{"formula": "ZrSe3", "sg": "P2_1/m", "xc": "GW (G0W0 from r²SCAN)", "theoretical band gap [eV]": 1.3, "measured": "optical gap = 1.25 eV (ZrSe3 type)"}
{"formula": "monoclinic SiAs", "sg": "C2/m", "xc": "DFT-HSE06", "theoretical band gap [eV]": 1.5, "measured": "band gap = 1.45 eV (powder, diffuse reflectance)"}
{"formula": "skutterudite Ru4YP12", "xc": "DFT-r2SCAN", "theoretical band gap [eV]": 0.0, "measured": "band gap = 0 eV (filled skutterudite, a metal, no gap)"}
{"formula": "PdCo2Sn4", "sg": "C2/m", "case": "+1.6% biaxial strain in the (100) plane, other dimensions held", "xc": "DFT-HSE06", "theoretical band gap [eV]": 0.0}